Computed values

Formula & Space group & Case & Theory & Result & measured \\
\hline
Na3PtO4 & P2/c & - & r2SCAN shifted to the HSE06 gap & computed blueshift of the absorption onset from the bandgap 0.03 eV; direct absorption onset at α = 10 μm⁻¹ 1.50 eV; ideal solar cell efficiency for a 0.5 μm thick absorber with direct absorption only 31.1 % & - \\
Cs2TlLaF6 & P21/c & - & r²SCAN & hull distance 47 meV/atom; cohesive energy per atom 4.56 eV atom⁻¹; density 5.03 g cm⁻³; formation enthalpy with spin-orbit coupling -3.279 eV atom⁻¹ & - \\
Mg3PN & P21/m & - & r²SCAN & energy offset between the first and second valence bands 0.00 eV & - \\
V2MoS6 & C2/m & - & r2SCAN+rVV10 & atomic volume 18 Å3/atom & - \\
A15 Mo$_3$Ga & - & - & optB88-vdW & E$_{form}$ -0.1 eV atom⁻¹ & formation enthalpy -66.4 kJ/mol (powder, high-temperature direct synthesis calorimetry) \\
Na4 O6 Sb1 Sc1 & No. 5 & - & r²SCAN & single-crystal elastic constant C44 40.4 GPa; single-crystal elastic constant C55 45.8 GPa; single-crystal elastic constant C66 75.5 GPa; single-crystal elastic constant C15 6.7 GPa; single-crystal elastic constant C25 -1.5 GPa; single-crystal elastic constant C35 1.7 GPa & - \\
Co5 Mn2 V1 & No. 139 & - & r²SCAN & single-crystal elastic constant C11 327 GPa; single-crystal elastic constant C12 67.8 GPa; single-crystal elastic constant C13 116 GPa; single-crystal elastic constant C33 243 GPa; single-crystal elastic constant C44 136 GPa; single-crystal elastic constant C66 79.7 GPa & - \\
hexagonal ZnO(11-20) grown on olivine-type BeAl$_2$O$_4$(101) & - & - & r2SCAN+rVV10 with HSE06 band edges & hole barrier from ZnO into BeAl$_2$O$_4$ 1.50 eV; electron barrier from BeAl$_2$O$_4$ into ZnO -4.38 eV & - \\
Cu1 Ni1 Pt1 & No. 156 & - & GGA-PBEsol & E$_{form}$ 0.1 eV atom⁻¹ & - \\
CdI2-type silicon(IV) sulfide & No. 164 & at 300 kelvin & r2SCAN+rVV10 & upper cut-off frequency enclosing 50% of the integrated spectral thermal conductivity κ(ω) 128 1/cm; upper cut-off frequency enclosing 90% of the integrated spectral thermal conductivity κ(ω) 272 1/cm & - \\
I6 Li2 O18 Pd1 & No. 143 & - & r²SCAN & atomic volume 15 Å3/atom & - \\
Li1 Mn2 O12 P3 & No. 2 & - & r2SCAN+U & main component V$_{zz}$ of the EFG tensor at Li -0.152 ×10²¹ V/m²; EFG asymmetry parameter η at the Li site 0.54; size of the Li NMR quadrupolar coupling C$_Q$ 0.147 MHz; position of the highest-frequency peak in the lithium NQR spectrum 0.077 MHz & - \\
C4H12N2O13Si6 & C2/c & - & r2SCAN+SOC & valence-band spin splitting Δ$_v$ 0.00 meV; coefficient α of the SOC-induced valence-band spin splitting 0.00 eV Å; conduction-band spin splitting 0.00 meV; spin-splitting coefficient α$_{CB}$ 0.00 eV Å & - \\
Ga1 Mg1 Pt2 Sr1 & No. 119 & - & r²SCAN & shortest Mg–Pt bond length 2.61 Å; shortest Pt–Ga bond length 2.61 Å; shortest Sr–Pt bond length 3.27 Å & - \\
Sr2NiPd3 & R-3m & - & r²SCAN & shear modulus G 34 GPa; modulus of elasticity 90 GPa & - \\
Cl1 P1 Ta1 & No. 8 & (001)-plane biaxial strain: -2% & r2SCAN+D3(BJ) & computed energy band gap 0.0 eV & - \\